First-principles data

Crystal & Space group & Case & experiment & Method & Remark & Result \\
\hline
Sc8Ru6CoRh & Cmmm & - & - & PET-OMat-S (machine-learned potential) & - & volume 16 Å³ per atom \\
cubic barium zirconate & Pm-3m & V_Zr & - & HSE06 hybrid DFT & - & transition level above valence band (0/-4) 1.44 eV; transition level below conduction band (0/-4) 3.25 eV \\
W2MoSi & Ama2 & - & - & r2SCAN+SOC & - & computed band gap 0.0 eV \\
I4/mmm In(101) on P-3m1 Ag2BaS2(0001) & - & - & - & r2SCAN+rVV10 & this method failed a lab check: work of separation & work of separation 0.94 J/m² \\
hafnium(IV) nitride & C2/m & - & - & DFT-LDA & - & formation energy -2.0 eV per atom \\
La4P3F & Cmmm & - & - & r2SCAN+rVV10 & - & mean Bader charge (La) 1.59 e; mean Bader charge (P) -1.82 e; mean Bader charge (F) -0.90 e \\
C13H14N2O2 & P-1 & - & - & r2SCAN+rVV10 shifted to the HSE06 gap & - & computed onset above band gap 0.07 eV; onset of direct absorption at 10 per μm 2.66 eV; direct absorption at 589 nm 0.00 per μm; efficiency of an ideal solar cell 0.5 μm thick by direct absorption 10.5 % \\
Y3Ga5 & Cmcm & - & - & r2SCAN meta-GGA & - & interband ε2 (0.5 eV) 65; interband ε2 (0.75 eV) 46; interband ε2 (1 eV) 40; interband ε2 (1.25 eV) 28; interband ε2 (1.5 eV) 23; interband ε2 (2 eV) 16 \\
ordered Ca2Se0.5S2.5 & Cm & - & - & GGA-PBEsol & - & volume 22 Å³ per atom \\
Na2Ni2NpTe4 & C2/m & - & - & r2SCAN+rVV10 & - & site moments (Ni) -0.85 μB; site moments (Np) 3.57 μB \\
FeNb2O7 & P-1 & - & - & r2SCAN+U+rVV10 & - & volume 12 Å³ per atom \\
BiAlOsO6 & P312 & 189Os Mössbauer spectrum & - & r2SCAN meta-GGA & - & isomer shift against a source of ¹⁸⁹Ir (Os) -0.87 mm/s \\
Ca3PI3 & I4132 & - & - & r2SCAN+rVV10 & - & elastic constant (C11) 59.6 GPa; elastic constant (C12) 11.6 GPa; elastic constant (C44) 16.8 GPa \\
B2 YMg & Pm-3m & - & C44 = 39 GPa & PBE+D3 & - & elastic constant C33 53.9 GPa; elastic constant C44 41.2 GPa; elastic constant C66 41.2 GPa \\
Fe4HfSi3 & P4/mmm & -2% biaxial strain in the (001) plane & - & GGA-PBEsol & - & lowest optical phonon at the zone centre (negative if imaginary) 176.9 cm⁻¹ \\
Ba2Cu3VS6 & C2/c & - & - & r2SCAN meta-GGA & - & percent change of axes for 1 percent of volume (a) 0.32; percent change of axes for 1 percent of volume (b) 0.29; percent change of axes for 1 percent of volume (c) 0.09 \\
LaRu2P2 & I4/mmm & - & - & GGA-PBEsol & - & lowest optical phonon at the zone centre (negative if imaginary) 99.69 cm⁻¹ \\
ordered GaAs0.5Sb0.5 & P3m1 & +1.2% strain applied along the [11-20] axis & - & GGA-PBEsol & - & lowest optical phonon at the zone centre (negative if imaginary) 36.22 cm⁻¹ \\
lutetium calcium oxyborate & Cm & - & - & r2SCAN meta-GGA & - & refractive indices for light polarised (at θ = 27° from z and φ = 180° from x) 1.720; refractive indices for light polarised (along b) 1.752; refractive indices for light polarised (at θ = 63° from z and φ = 0° from x) 1.758 \\
AgZnGaTe3 & C2221 & temperature: 600, bands: hse06, carriers: holes, doping: 19 & - & r2SCAN's bands fitted to HSE06's (with spin-orbit coupling) & - & band gap of the bands used, in HSE06 with spin-orbit coupling 1.20 eV \\
Sr2HfIrO6 & Fm-3m & - & - & r2SCAN meta-GGA & - & magnetic moment 0.1 μB per atom \\
tetragonal diiron boride & I4/mcm & - & volume = 9.24 Å³/atom (diffraction) & HSE06 hybrid DFT & - & volume 10 Å³ per atom \\
Zn7V3O12(SO4)(OH)3 & P63mc & - & - & r2SCAN meta-GGA & - & bulk modulus 102 GPa \\
PdPtGe2 & P-3m1 & - & - & r2SCAN meta-GGA & - & quadrupole coupling size (Ge) 16.8 MHz; highest NQR line (Ge) 2.80 MHz \\